| crystal | symmetry | functional | result | measured |
|---|---|---|---|---|
| Sb3As2 | R-3m | r2SCAN+rVV10 | modulus of rigidity 34.0 GPa; elastic modulus (E) 88.2 GPa; Poisson's ratio 0.30; volumetric mass density 6.84 g/cm³; bulk modulus of elasticity 73.0 GPa; A_U 2.0 | - |
| C12H12AgN3O3S | P-1 | r2SCAN+rVV10 | modulus of rigidity 5.5 GPa; elastic modulus (E) 14.7 GPa; Poisson's ratio 0.33; volumetric mass density 1.98 g/cm³; bulk modulus of elasticity 13.1 GPa; A_U 2.3 | - |
| Zn7V3O12(SO4)(OH)3 | P63mc | DFT-r2SCAN | modulus of rigidity 31.9 GPa; elastic modulus (E) 86.7 GPa; Poisson's ratio 0.36; volumetric mass density 4.34 g/cm³; bulk modulus of elasticity 102 GPa; A_U 0.36 | - |
| Cs2ReCl6 | Fm-3m | r2SCAN+rVV10 | modulus of rigidity 8.9 GPa; elastic modulus (E) 22.5 GPa; Poisson's ratio 0.26; volumetric mass density 4.20 g/cm³; bulk modulus of elasticity 15.9 GPa; A_U 0.37 | - |
| olivine Mn2GeO4 | - | r2SCAN+U | modulus of rigidity 46.8 GPa; elastic modulus (E) 124 GPa; Poisson's ratio 0.33; volumetric mass density 4.78 g/cm³; bulk modulus of elasticity 118 GPa; A_U 0.32 | density 4.82 g/cm³ (α, olivine type, X-ray density), bulk modulus 123 GPa (olivine, powder, 300 K, high-pressure synchrotron x-ray diffraction) |
| TiVCrMn | P4mm | DFT-r2SCAN | modulus of rigidity 61.6 GPa; elastic modulus (E) 148 GPa; Poisson's ratio 0.20; volumetric mass density 6.15 g/cm³; bulk modulus of elasticity 82.7 GPa; A_U 0.33 | - |
| Pb2ZrTiO6 | P4mm | DFT-r2SCAN | modulus of rigidity 47 GPa; elastic modulus (E) 123 GPa | PbZr0.5Ti0.5O3 (alloy): shear modulus 30 GPa (ceramic, sample possibly porous) |
| MnRhVSe4 | P1 | DFT-r2SCAN | modulus of rigidity 33.8 GPa; elastic modulus (E) 86.1 GPa; Poisson's ratio 0.27; volumetric mass density 6.26 g/cm³; bulk modulus of elasticity 61.8 GPa; A_U 0.50 | - |
| La3CuZn2 | P4/mmm | DFT-r2SCAN | modulus of rigidity 24.5 GPa; elastic modulus (E) 63.5 GPa; Poisson's ratio 0.29; volumetric mass density 6.57 g/cm³; bulk modulus of elasticity 51.6 GPa; A_U 0.33 | - |
| RuV3S6 | P6322 | DFT-r2SCAN | modulus of rigidity 77.3 GPa; elastic modulus (E) 176 GPa; Poisson's ratio 0.14; volumetric mass density 4.69 g/cm³; bulk modulus of elasticity 80.3 GPa; A_U 0.08 | - |
| AuAlSe2 | P42/m | r2SCAN+rVV10 | modulus of rigidity 8.8 GPa; elastic modulus (E) 22.9 GPa; Poisson's ratio 0.29; volumetric mass density 5.77 g/cm³; bulk modulus of elasticity 17.3 GPa; A_U 1.7 | - |
| ZnNiGeO4 | P4122 | r2SCAN+U | modulus of rigidity 82.9 GPa; elastic modulus (E) 218 GPa; Poisson's ratio 0.31; volumetric mass density 6.06 g/cm³; bulk modulus of elasticity 193 GPa; A_U 0.59 | - |
| YScCu2Ga2 | P-3m1 | DFT-r2SCAN | modulus of rigidity 63.3 GPa; elastic modulus (E) 156 GPa; Poisson's ratio 0.23; volumetric mass density 6.24 g/cm³; bulk modulus of elasticity 94.4 GPa; A_U 0.27 | - |
| Mg2RhIn | P63/mmc | DFT-r2SCAN | modulus of rigidity 25.4 GPa; elastic modulus (E) 69.2 GPa; Poisson's ratio 0.36; volumetric mass density 5.75 g/cm³; bulk modulus of elasticity 81.8 GPa; A_U 0.93 | - |
| MnO(SO4) | C2/c | r2SCAN+U | modulus of rigidity 56.7 GPa; elastic modulus (E) 141 GPa; Poisson's ratio 0.24; volumetric mass density 3.58 g/cm³; bulk modulus of elasticity 89.3 GPa; A_U 1.4 | - |
| FePd5Cu4 | P4/mmm | DFT-r2SCAN | modulus of rigidity 49.4 GPa; elastic modulus (E) 136 GPa; Poisson's ratio 0.37; volumetric mass density 10.5 g/cm³; bulk modulus of elasticity 175 GPa; A_U 6.1 | - |
| Zr2CoPt | Amm2 | DFT-r2SCAN | modulus of rigidity 45.6 GPa; elastic modulus (E) 124 GPa; Poisson's ratio 0.36; volumetric mass density 10.1 g/cm³; bulk modulus of elasticity 152 GPa; A_U 1.1 | - |
| Hf2CoRhSb2 | I-42d | DFT-r2SCAN | modulus of rigidity 79 GPa; elastic modulus (E) 203 GPa | - |
| Co3Pt8 | C2/m | DFT-r2SCAN | modulus of rigidity 92 GPa; elastic modulus (E) 244 GPa | - |
| CoAl4B2O10 | P21/c | r2SCAN+U | modulus of rigidity 147 GPa; elastic modulus (E) 363 GPa; Poisson's ratio 0.24; volumetric mass density 4.08 g/cm³; bulk modulus of elasticity 232 GPa; A_U 0.05 | - |
| Ca2AlTiSi2O9F | P1 | DFT-r2SCAN | modulus of rigidity 75 GPa; elastic modulus (E) 189 GPa | - |
| Sc3Ni2Pd | P4/mmm | DFT-r2SCAN | modulus of rigidity 47.1 GPa; elastic modulus (E) 125 GPa; Poisson's ratio 0.32; volumetric mass density 6.08 g/cm³; bulk modulus of elasticity 118 GPa; A_U 0.02 | - |
| BaSr2CaTe4 | P2/m | r2SCAN+rVV10 | modulus of rigidity 22.4 GPa; elastic modulus (E) 55.7 GPa; Poisson's ratio 0.25; volumetric mass density 4.79 g/cm³; bulk modulus of elasticity 36.5 GPa; A_U 1.1 | - |
| BaCaTa2O7 | Immm | DFT-r2SCAN | modulus of rigidity 75.7 GPa; elastic modulus (E) 192 GPa; Poisson's ratio 0.27; volumetric mass density 7.00 g/cm³; bulk modulus of elasticity 133 GPa; A_U 0.94 | - |